Table 2. Electron affinity of some elements
Element	EA (eV)
C	1.26
Pb	0.36
Ge	1.23
F	3.40
Se	2.02
Rh	1.14
Zn	unbound
S	2.08
Fe	0.15
Y	0.31